First-principles data

IrGaGe (space group F-43m) by r²SCAN -> bare Drude plasma energy 7.18 eV, lowest-energy plasmon 19.60 eV, −ε1/ε2 at 633 nm 0.69, absorptance averaged over the solar spectrum in the opaque limit 31 %, daylight transmission at 10 nm thickness 36 %, mean imaginary part of the interband dielectric function from 800 to 2500 nm 29
tetragonal Ba2SeH2 (space group #139), -0.8% uniaxial strain along [100] by HSE -> calculated VBM–CBM gap 2.95 eV
trigonal SnNb6S8 (space group #147) by r²SCAN -> maximum ρλ over the transport axes 599 ×10⁻¹⁶ Ω m²
orthorhombic Ca2PtO4 (space group #55) by r²SCAN -> modulus of elasticity in shear 63 GPa, modulus of elasticity in tension 164 GPa
delafossite CuAlO2 (space group R-3m) by r²SCAN -> Raman shift Δν̃ of the most intense peak 773 1/cm, percentage contribution of the strongest mode to the total integrated Raman intensity 82, differential Raman cross section per unit volume of the strongest line 130 ×10⁻⁹ per cm per sr, total Raman scattering efficiency 160 ×10⁻⁹ per cm per sr, average electronic contribution to the dielectric constant 5.25; vs measured: electronic permittivity = 5.1 (single crystal, in the basal plane, fit to refractive-index dispersion from interference fringes)
tetragonal ZrPt8 (space group #139) by SevenNet-l3i5 (machine-learned potential) -> V/N 16.2 Å^3/atom
triclinic C22H30O4S2Si2 (space group #2) by r2SCAN+rVV10 -> E_f -0.14 eV atom⁻¹
Sr2ZnSn2OS6 (space group P-421m), on the r2SCAN structure by DD-RSH-CAM with spin-orbit coupling -> calculated VBM–CBM gap 3.96 eV; vs measured: band gap = 3.52 eV
ZnCoO(PO4) (space group P-1) by r2SCAN+U -> electron effective mass m* 3.30 m₀
tetragonal Fe2TiIn (space group #123) by r²SCAN -> principal EFG component Vzz at the Fe site -3.53 ×10²¹ V/m², quadrupole asymmetry parameter for iron 0.11, principal EFG component Vzz at the Ti site -1.79 ×10²¹ V/m², quadrupole asymmetry parameter for titanium 0.00, size of the Ti NMR quadrupolar coupling CQ 10.7 MHz, highest nuclear quadrupole resonance frequency of titanium 2.29 MHz
L12 NiPt3 (space group Pm-3m) by PBEsol+DMFT -> largest persistent d-electron local moment in the paramagnet 0.497 μB, largest unscreened (instantaneous) d-shell local moment 1.075 μB, quasiparticle mass renormalisation 1.768
KC3O4N3 (space group C2/m) by r²SCAN -> n-type DOS effective mass 2.1 m₀, conduction-band effective DOS at room temperature 7.7e+19 cm⁻³, splitting between the lowest and second-lowest conduction bands 0.60 eV, effective mass (holes) 1.3 m₀, density of states effective mass of holes 1.3 m₀, valence band effective density of states Nv at room temperature 3.8e+19 cm⁻³
CuAl2-type iron digermanide by r²SCAN -> pressure shift rate of the highest-frequency vibrational mode 4.7 cm-1/GPa, mode gamma of the highest-energy phonon 1.83, lowest mode gamma of vibrations at 50 cm-1 or higher 1.02, bulk modulus (K) 116 GPa
triclinic Bi4Ta2O11 (space group #2), n-type carriers by r2SCAN with spin–orbit coupling -> (PF/τ)_max (300 K) 6.8 ×10¹⁰ W/(m K² s), (PF/τ)_max (600 K) 9.9 ×10¹⁰ W/(m K² s), (PF/τ)_max (900 K) 11 ×10¹⁰ W/(m K² s)
GaSe0.25Te0.75 (space group #194), random solid solution by HSE -> calculated Eg^SOC 1.07 eV, calculated smallest direct band-gap energy Eg,dir 1.50 eV, calculated bowing constant of the band gap 0.04 eV
tetragonal Sc3GeN (space group #127), (100) surface, 12.2 Å film by HSE -> calculated VBM–CBM gap 0.00 eV
tetragonal HfNbZn2 (space group #123) by HSE -> density of states within about 0.4 eV of the Fermi energy 0.425 states/eV per atom
monoclinic YAg2F6 (space group #12) by r2SCAN shifted to the HSE06 gap -> calculated absorption threshold measured from the band-gap energy 0.02 eV, direct absorption onset at α = 10 μm⁻¹ 0.92 eV, ideal PCE at 0.5 μm absorber thickness (direct transitions only) 22.5 %
orthorhombic Nb5Sn (space group #65) by PET-MAD-S 1.6 (machine-learned potential) -> incompressibility 144 GPa
SrCa3V4O12 (space group Pm) by r2SCAN+U -> net magnetic moment μ 0.00 μB/atom
tetragonal Mn2FeIr2CoGa2 (space group #115) by PET-OMat-S (machine-learned potential) -> V/N 12.9 Å^3/atom
BaZrSi3O9 (space group P-6c2) by r²SCAN -> net magnetic moment μ 0.00 μB/atom
triclinic TlAsH2Cl8 (space group #2) by r2SCAN+rVV10 -> energy above the hull (EAH) 77 meV/atom, cohesive energy 2.46 eV atom⁻¹, theoretical density 3.31 g cm⁻³, formation energy with SOC -0.741 eV atom⁻¹
orthorhombic LaI2Br (space group #63) by r2SCAN+rVV10 -> geometric thickness of one layer (without vdW radii) 4.19 Å, layer-to-layer distance in the crystal 6.85 Å, minimum interlayer atom–atom distance 4.01 Å